## Ti2Rh [I4/mmm]
PET-OMAD-S (machine-learned potential) results
modulus of rigidity (Hill average): 71.07 GPa
Young's modulus E in the Hill approximation: 185.1 GPa
c11: 231.7 GPa
c12: 133.0 GPa
c13: 113.7 GPa
c33: 222.0 GPa

## Na2LiAlH6 [Fm-3m]
r2SCAN+D3(BJ)-ATM results
max. Γ phonon freq. (computed cell): 1729 cm⁻¹

## NbBiCa2O6 [No. 36]
r²SCAN results
vibrational Helmholtz energy A_vib at 50 K: 58 meV/atom
vibrational Helmholtz energy A_vib at 100 K: 56 meV/atom
vibrational Helmholtz energy A_vib at 200 K: 44 meV/atom
vibrational Helmholtz energy A_vib at 298 K: 23 meV/atom
vibrational Helmholtz energy A_vib at 600 K: -77 meV/atom
vibrational Helmholtz energy A_vib at 1000 K: -265 meV/atom

## TaPuBa2O6 [No. 12]
r2SCAN+U results
magnitude of the Ta quadrupole coupling constant: 137 MHz
highest ν_NQR(Ta): 28.8 MHz

## Mg4LiRb3Te4Br4 [No. 215]
HSE06 results
calculated band-gap energy: 3.76 eV

## In4PdNi3Sr4 [No. 6], (010) in-plane biaxial strain of +1%
r²SCAN results
lattice constant a: 7.602 Å
b lattice parameter: 4.458 Å
cell length c: 8.463 Å
crystal density: 6.323 g cm⁻³
average nearest-neighbour interatomic distance: 2.873 Å
min. In–1NN distance: 2.711 Å

## FeMn3B4 [No. 6]
r2SCAN+rVV10 results
formation energy from the elements: -0.47 eV atom⁻¹

## IrNi2 [No. 164]
r2SCAN with spin–orbit coupling results
m_orb(Ni) for M ∥ c: 0.061 μ_B

## ThCs2Cl6 [No. 225]
HSE06 results
atomic volume: 37.1 Å3/atom
experimental value: ThCs2Cl6 (P-3m1): volume 33.68 Å³/atom (diffraction)

## C6H11N7O4 [P-1]
r2SCAN+rVV10 results
hole effective mass along [100]: 1.4 m_e
hole effective mass at 19° from the normal to the ac plane: 3.4 m_e

## Ga2In2SSe3 [No. 6], two-dimensional structure, 1-layer
PET-OMat-S+D3(BJ) (machine-learned potential) results
cleavage energy: 0.29 J m⁻²

## TeSeI2 [No. 8]
r2SCAN+rVV10 results
ΔE_hull: 72 meV/atom
cohesive energy Ec: 2.04 eV atom⁻¹
crystal density: 5.13 g cm⁻³
spin-orbit-corrected formation energy per atom: -0.009 eV atom⁻¹

## Al3GaAg4Ca2 [No. 115]
r²SCAN results
ħω_p: 5.76 eV
square root of the mean-square Fermi velocity: 7.65 ×10⁵ m/s
ρ0λ product: 11.9 ×10⁻¹⁶ Ω m²
ħω_p,min: 4.25 eV
highest plasma frequency ωp in any direction: 6.39 eV
resistivity scaling figure of merit ρλ for the best axis: 9.65 ×10⁻¹⁶ Ω m²

## Cd2Sn3O8 [C2/m]
LDA results
electron effective mass: 0.20 m_e

## C4H8BNaO4 [C2/c]
r2SCAN+rVV10 results
electron DOS effective mass: 2.0 m_e
CB effective density of states at room temperature: 7.2e+19 per cm³
gap to the next-higher conduction band: 0.59 eV
mh*: 3.8 m_e
DOS effective mass m*_DOS (holes): 4.5 m_e
Nv at room temperature: 2.4e+20 per cm³

## GdBiO4 [C2/c]
r²SCAN results
shear modulus μ: 58.2 GPa
Young's modulus (Y): 153 GPa
Poisson's ratio: 0.31
crystal density: 8.77 g cm⁻³
bulk modulus: 135 GPa
universal anisotropy: 0.62

## PdBaF4 [No. 140]
r²SCAN results
electron DOS effective mass: 3.4 m_e
CB effective density of states at room temperature: 1.6e+20 per cm³
gap to the next-higher conduction band: 0.24 eV
mh*: 13 m_e
DOS effective mass m*_DOS (holes): 16 m_e
Nv at room temperature: 1.7e+21 per cm³

## SrB2S4 [No. 66], absolute temperature 300 K
r²SCAN results
lattice contribution to the thermal conductivity: 8.7 W/m-K
κL (isotopically pure): 9.0 W/m-K
lattice thermal conductivity at a grain size of 100 nm: 6.2 W/m-K
thermal diffusivity due to phonons: 5.3 mm²/s
CV/V: 1.64 MJ/(m³ K)
mode-heat-capacity-weighted average anharmonic linewidth as a percentage of frequency: 1.3

## NaK2Cl3 [No. 164]
HSE06 results
calculated band-gap energy: 6.43 eV

## Cr6YP4 [No. 187]
r²SCAN results
largest on-site spin moment (sphere-integrated): 2.87 μ_B

## HoPt2Si [Pnma]
r²SCAN results
atomic volume: 17.2 Å3/atom

## PtPdNi2Si2 [P4mm], Cu substituting for Ni, 1 in 8
r2SCAN+rVV10 results
substitutional energy: 1.15 eV

## Pd2La5O12 [No. 12]
r²SCAN results
average La Bader charge: 2.15 e
average Pd Bader charge: 1.54 e
average O Bader charge: -1.15 e

## PbBr3 [No. 12]
r2SCAN+rVV10 shifted to the HSE06 gap results
static refractive index n(0): 2.34
optical permittivity ε_opt: 5.48
n(589 nm): 2.64
birefringence Δn at long wavelengths: 0.821
birefringence (λ = 589 nm): 1.330
photon energy hν at the 1 per micron onset of direct absorption: 2.67 eV

## C2H2N2O [No. 62], under 4 GPa pressure
PBEsol+D4 results
atomic volume: 8.9 Å3/atom

## In2Co [No. 70], (100)-oriented surface, d_slab = 3.9 Å
PBEsol+DMFT results
maximum dynamically screened moment of a d shell in the paramagnetic state: 0.917 μ_B
largest instantaneous d-shell magnetic moment: 1.571 μ_B
QP mass enhancement: 2.289

## Y3ScPt12 [P4/mmm]
r²SCAN results
Y 4d partial density of states at the Fermi level per eV per Y atom: 0.26
Sc 3d partial density of states at the Fermi level per eV per Sc atom: 0.25
Pt 5d partial density of states at the Fermi level per eV per Pt atom: 0.75

## MoSc2B6 [No. 191]
r²SCAN results
principal EFG component Vzz at the Sc site: 0.86 ×10²¹ V/m²
electric field gradient asymmetry η at the scandium nucleus: 0.00
magnitude of the Sc quadrupole coupling constant: 4.59 MHz
highest ν_NQR(Sc): 0.983 MHz
principal EFG component Vzz at the Mo site: 8.89 ×10²¹ V/m²
electric field gradient asymmetry η at the molybdenum nucleus: 0.00

## TiHfBa2O6 [No. 99], Nb replacing Hf (Nb_Hf)
r2SCAN with HSE06 band edges results
number of unpaired electrons in the +1 charge state: 0.00
number of unpaired electrons in the 0 charge state: 1
number of unpaired electrons in the -1 charge state: 2

## ZrTaP [Pnma]
r²SCAN results
unscreened Drude plasma energy: 3.30 eV
lowest bare plasma energy over all polarisations: 3.04 eV
lowest plasmon frequency: 20.19 eV
αs (opaque sample): 44 %
VLT (10 nm film): 20 %
spectral width of the indefinite-permittivity range: 0.00 eV

## CuMg [No. 221], (111)-oriented surface
r²SCAN results
WF: 3.78 eV

## La3Zn [P4/mmm]
r²SCAN results
principal EFG component Vzz at the Zn site: -1.33 ×10²¹ V/m²
electric field gradient asymmetry η at the zinc nucleus: 0.00
magnitude of the Zn quadrupole coupling constant: 3.93 MHz
highest ν_NQR(Zn): 1.18 MHz